Simulation summary

With HSE06+D3, we obtain for BiF3 (R-3) a formation energy of -2.36 eV/atom. As measured, BiF3 (phase not stated) has a formation enthalpy of -909.2 kJ/mol (298.15 K). With r²SCAN+U+rVV10, we obtain for Cr(OH)2F·H2O (P2_1) a formation energy of -1.60 eV/atom. With DFT (r2SCAN), we obtain for TaRhPt (Ama2) a formation energy of -0.66 eV/atom. With PET-OMat-S (machine-learned potential), we obtain for TiNbN (P3m1) a formation energy of -1.11 eV/atom. Calculations on Cs2GeO3 (Cmce) with r²SCAN+rVV10 yield a formation energy of -1.94 eV/atom. With DFT-PBEsol, we obtain for ordered In0.25Ga0.75Sb (P-43m) a formation energy of -0.09 eV/atom. Calculations on TlBaScBr6 (P-1) with r²SCAN+rVV10 yield a formation energy of -1.95 eV/atom. With r²SCAN+rVV10, we obtain for BaBe4PdN4 (P4/mcc) a formation energy of -0.76 eV/atom. With DFT (r2SCAN), we obtain for Li5O3(O2)4 (Imm2) a formation energy of -0.87 eV/atom. Calculations on VMnCoAl (P42/mmc) with DFT (r2SCAN) yield a formation energy of -0.33 eV/atom. With r²SCAN+rVV10, we obtain for alpha-CdCrO4 a formation energy of -1.73 eV/atom. Calculations on GaYN2 (P-4m2) with DFT-PBEsol yield a formation energy of -0.91 eV/atom. Calculations on MgAl2H8 (P2) with vdW-DF-cx yield a formation energy of 0.00 eV/atom. As measured, MgAl2H8 (P-3m1) has a formation enthalpy of -0.091 eV/atom (single crystal). With r²SCAN+rVV10, we obtain for RhTe4 (P2_1/c) a formation energy of -0.25 eV/atom. With RPBE, we obtain for scheelite-type CaMoO4 (I41/a) (remark: doubtful: it includes the strain energy of another functional's geometry) a formation energy of -2.47 eV/atom. As measured, it has a formation enthalpy of -1545 kJ/mol (298.15 K, solution calorimetry and solubility). Calculations on BaSr2Cl6 (P-3m1) with r²SCAN+rVV10 yield a formation energy of -2.95 eV/atom. Calculations on RuSeS (P2_13) with r²SCAN+rVV10 yield a formation energy of -0.63 eV/atom. Calculations on Mo2CSi (P-6m2) with DFT-PBEsol yield a formation energy of -0.17 eV/atom. Calculations on Cu3I2Cl (C2/m) with r²SCAN+rVV10 yield a formation energy of -0.30 eV/atom. Calculations on VP3 (Pnma) with DFT (r2SCAN) yield a formation energy of -0.42 eV/atom. With DFT (r2SCAN), we obtain for Hf3P (I-4) a formation energy of -0.85 eV/atom. Calculations on ordered Ga0.5Al0.5PO4 (C2) with DFT (r2SCAN) yield a formation energy of -2.58 eV/atom. With DFT (r2SCAN), we obtain for Ba2Ca2Ni3C5 (C2/m) a formation energy of -0.20 eV/atom. With DFT (r2SCAN), we obtain for Ba3AsI3 (Pm-3m) a formation energy of -1.84 eV/atom.